## MnTeS [P2/m]
r²SCAN+rVV10 results
plasma frequency ωp: 3.52 eV
root-mean-square Fermi velocity: 5.84 ×10⁵ m/s
ρ0 × λ: 25.2 ×10⁻¹⁶ Ω m²
min. plasma freq.: 2.25 eV
highest plasma frequency ωp in any direction: 4.56 eV
ρλ along the most favorable axis: 16.4 ×10⁻¹⁶ Ω m²

## CaAl3AmO7 [P2_1]
r²SCAN results
theoretical band-gap energy: 0.74 eV

## CsNaAg2Se2 [P-3m1]
r²SCAN results
volume per atom: 26.8 Å3/atom

## Ni8RhTe8 [Fm-3m]
r²SCAN results
unscreened intraband plasma energy: 2.96 eV
position of the lowest plasmon resonance: 16.56 eV
LSPR quality factor −ε′/ε″ (λ = 633 nm): 0.24
fraction of incident sunlight absorbed by an opaque specimen: 43 %
T_vis of a 10 nm film: 31 %
⟨ε2^inter⟩ (800–2500 nm): 28

## Ba6ZnCo5Si6O24 [P1]
r²SCAN+U results
zz component of the Zn electric-field-gradient tensor in its principal axis system: 3.26 ×10²¹ V/m²
asymmetry parameter η of the Zn EFG tensor: 0.66
absolute value of the nuclear quadrupole coupling constant of zinc: 9.62 MHz
highest pure quadrupole resonance frequency of zinc: 2.69 MHz

## ZrCuGe [Pnma]
r²SCAN results
unscreened intraband plasma energy: 3.14 eV
minimum unscreened ħω_p over polarizations: 2.69 eV
position of the lowest plasmon resonance: 17.35 eV
fraction of incident sunlight absorbed by an opaque specimen: 49 %
T_vis of a 10 nm film: 24 %
width of the hyperbolic frequency range: 0.00 eV

## Cu10Te4S13 [Cm], point defect Va_S, site 4b at 0.37 0.37 0.52, in the growth that favours it most
r²SCAN with HSE06 band edges results
remark: further charges may be stable
formation energy at the VBM for charge state 0: 0.95 eV

## AlP (110) [F-43m] covered by BeS (110) [F-43m]
r²SCAN+rVV10 results
work of separation (WoS): 0.25 J/m^2
shortest interatomic distance across the interface: 2.17 angstrom
interface dipole potential: -0.34 eV

## PdNi2In [P4/mmm]
AM05+SOC results
DOS within ~0.2 eV of EF: 1.050 states/eV per atom
maximum site-projected spin moment: 0.290 μ_B
maximum on-site orbital magnetic moment (absolute value): 0.028 μ_B

## Mg4AlB10 [P6/mmm]
r²SCAN results
zz component of the Al electric-field-gradient tensor in its principal axis system: 0.15 ×10²¹ V/m²
asymmetry parameter η of the Al EFG tensor: 0.00
absolute value of the nuclear quadrupole coupling constant of aluminum: 0.530 MHz
highest pure quadrupole resonance frequency of aluminum: 0.159 MHz

## RbPuGeSe4 [P-1]
r²SCAN+rVV10 results
volume magnetization μ0M: 0.28 T

## PaHfCo2 [P2_1/m], (100) surface plane, no spin
r²SCAN results
surface energy per unit area: 1.50 J/m^2

## YInO3 [P63cm], O 1s core level
HSE results
BE relative to the VBM: 526.37 eV

## Ba2GaTiTe5 [Cmc2_1]
r²SCAN+rVV10 results
mean Bader basin volume V_Bader of Ba: 28.1 Å^3
mean Bader basin volume V_Bader of Ga: 17.8 Å^3
mean Bader basin volume V_Bader of Ti: 12.8 Å^3
mean Bader basin volume V_Bader of Te: 43.0 Å^3

## Sr3LaNb3O12 [R3]
r²SCAN results
energy above the convex hull: 5 meV atom⁻¹
crystal binding energy relative to isolated atoms: 6.58 eV atom⁻¹
volumetric mass density: 5.71 g cm⁻³

## La2CrPd3As4 [P-4m2]
r²SCAN results
logarithmic volume derivative of the magnetic moment: 0.35
bulk modulus B: 107 GPa

## SrIr2O6 [P-31m], (0001) surface plane, top layer a half layer of Sr, then 3 O
r²SCAN results
local magnetic moment of the topmost Ir atoms: 0.66 μ_B

## TiNbB4 [Immm]
r²SCAN results
formation enthalpy: -0.95 eV atom⁻¹

## KSb [P21/c]
r²SCAN+rVV10 and r²SCAN results
electron polaron coupling constant α: 0.893
electron-polaron binding energy Eb: 13 meV
electron effective mass including polaronic renormalisation: 0.53 m₀
hole Fröhlich parameter αh: 1.73
hole-polaron binding energy Eb: 25 meV
hole polaron effective mass: 2.1 m₀

## CuGaSeS [I2_12_12_1], point defect Mg_Ga
r²SCAN with HSE06 band edges results
trap level Et − Ev (0/-): 0.06 eV
trap depth Ec − Et (0/-): 1.68 eV

## UIr3 [Pm-3m]
DFT-LDA results
volume per atom: 15.8 Å3/atom
experimental value: volume 16.28 Å³/atom (diffraction)

## VNiGe [Pnma], (001) surface plane, 14.0 Å film
HSE results
vacuum work function: 4.52 eV

## MgHgO2 [R-3m], holes
r²SCAN+SOC results
thermopower S with 1e+18 carriers/cm³ at 300 K: 609 uV/K
thermopower S with 1e+19 carriers/cm³ at 300 K: 413 uV/K
thermopower S with 1e+20 carriers/cm³ at 300 K: 236 uV/K
thermopower S with 1e+21 carriers/cm³ at 300 K: 117 uV/K

## AgNiSbS3 [P212121], Ag vacancy
r²SCAN with HSE06 band edges results
remark: further charges may be stable
trap level Et − Ev (0/-): 0.07 eV
trap depth Ec − Et (0/-): 1.66 eV